Calculated properties

BaHf(BO₃)₂ in R3̄ | PBEsol, harmonic | lowest Γ-point optical phonon frequency (PBEsol, negative if imaginary): 72 cm-1 | highest Γ-point phonon frequency without LO-TO splitting (PBEsol): 1248 cm-1 | PBEsol-calculated frequency of the lowest-lying cell-doubling phonon (negative for an unstable mode): 9 cm-1 | largest imaginary phonon frequency from PBEsol (shown as negative, 0 if none): 0 cm-1 | ω_max (PBEsol phonons): 1386 cm-1 | average phonon frequency (PBEsol): 484 cm-1
ThAu₂Si₂ in I4/mmm, element: Au | PBEsol, harmonic | lowest Γ-point optical phonon frequency (PBEsol, negative if imaginary): 44 cm-1 | highest Γ-point phonon frequency without LO-TO splitting (PBEsol): 463 cm-1 | PBEsol-calculated frequency of the lowest-lying cell-doubling phonon (negative for an unstable mode): 41 cm-1 | largest imaginary phonon frequency from PBEsol (shown as negative, 0 if none): 0 cm-1 | ω_max (PBEsol phonons): 463 cm-1 | average phonon frequency (PBEsol): 160 cm-1
BiSBr in Pnma | PBEsol, harmonic | lowest Γ-point optical phonon frequency (PBEsol, negative if imaginary): 25 cm-1 | highest Γ-point phonon frequency without LO-TO splitting (PBEsol): 273 cm-1 | PBEsol-calculated frequency of the lowest-lying cell-doubling phonon (negative for an unstable mode): 16 cm-1 | largest imaginary phonon frequency from PBEsol (shown as negative, 0 if none): 0 cm-1 | ω_max (PBEsol phonons): 278 cm-1 | average phonon frequency (PBEsol): 127 cm-1; vs observed: highest zone-centre phonon = 287 cm⁻¹ (at room temperature, by Raman spectroscopy, on crystals)
RuOsB₂ in Imm2, element: Ru | PBEsol, harmonic | lowest Γ-point optical phonon frequency (PBEsol, negative if imaginary): 214 cm-1 | highest Γ-point phonon frequency without LO-TO splitting (PBEsol): 656 cm-1 | PBEsol-calculated frequency of the lowest-lying cell-doubling phonon (negative for an unstable mode): 133 cm-1 | largest imaginary phonon frequency from PBEsol (shown as negative, 0 if none): 0 cm-1 | ω_max (PBEsol phonons): 762 cm-1 | average phonon frequency (PBEsol): 393 cm-1
Nb2Sn in Cmcm, element: Sn | PBEsol, harmonic | lowest Γ-point optical phonon frequency (PBEsol, negative if imaginary): 86 cm-1 | highest Γ-point phonon frequency without LO-TO splitting (PBEsol): 223 cm-1 | PBEsol-calculated frequency of the lowest-lying cell-doubling phonon (negative for an unstable mode): 55 cm-1 | largest imaginary phonon frequency from PBEsol (shown as negative, 0 if none): 0 cm-1 | ω_max (PBEsol phonons): 232 cm-1 | average phonon frequency (PBEsol): 162 cm-1
PbThF₆ in P6̄, element: Th | PBEsol, harmonic | lowest Γ-point optical phonon frequency (PBEsol, negative if imaginary): 63 cm-1 | highest Γ-point phonon frequency without LO-TO splitting (PBEsol): 452 cm-1 | PBEsol-calculated frequency of the lowest-lying cell-doubling phonon (negative for an unstable mode): 22 cm-1 | largest imaginary phonon frequency from PBEsol (shown as negative, 0 if none): 0 cm-1 | ω_max (PBEsol phonons): 457 cm-1 | average phonon frequency (PBEsol): 216 cm-1
PbF2 in Fm-3m | PBEsol, harmonic | lowest Γ-point optical phonon frequency (PBEsol, negative if imaginary): 109 cm-1 | highest Γ-point phonon frequency without LO-TO splitting (PBEsol): 248 cm-1 | PBEsol-calculated frequency of the lowest-lying cell-doubling phonon (negative for an unstable mode): 47 cm-1 | largest imaginary phonon frequency from PBEsol (shown as negative, 0 if none): 0 cm-1 | ω_max (PBEsol phonons): 326 cm-1 | average phonon frequency (PBEsol): 151 cm-1; vs observed: highest zone-centre phonon = 257 cm⁻¹ (300 K, Raman scattering)
Ac3RuIr2Sn3 in P-62m | PBEsol, harmonic | lowest Γ-point optical phonon frequency (PBEsol, negative if imaginary): 65 cm-1 | highest Γ-point phonon frequency without LO-TO splitting (PBEsol): 183 cm-1 | PBEsol-calculated frequency of the lowest-lying cell-doubling phonon (negative for an unstable mode): 43 cm-1 | largest imaginary phonon frequency from PBEsol (shown as negative, 0 if none): 0 cm-1 | ω_max (PBEsol phonons): 187 cm-1 | average phonon frequency (PBEsol): 101 cm-1
KPd₃P₄ in P6/mmm, element: K | PBEsol, harmonic | lowest Γ-point optical phonon frequency (PBEsol, negative if imaginary): 27 cm-1 | highest Γ-point phonon frequency without LO-TO splitting (PBEsol): 551 cm-1 | PBEsol-calculated frequency of the lowest-lying cell-doubling phonon (negative for an unstable mode): -41 cm-1 | largest imaginary phonon frequency from PBEsol (shown as negative, 0 if none): -41 cm-1 | ω_max (PBEsol phonons): 551 cm-1
BaAg₄PbS₄ in P3̄m1, element: Ag | harmonic phonons (PBEsol, with r²SCAN's Born charges) | lowest Γ-point optical phonon frequency (PBEsol, negative if imaginary): 22 cm-1 | highest Γ-point phonon frequency without LO-TO splitting (PBEsol): 255 cm-1 | PBEsol-calculated frequency of the lowest-lying cell-doubling phonon (negative for an unstable mode): 14 cm-1 | largest imaginary phonon frequency from PBEsol (shown as negative, 0 if none): 0 cm-1 | ω_max (PBEsol phonons): 264 cm-1 | average phonon frequency (PBEsol): 122 cm-1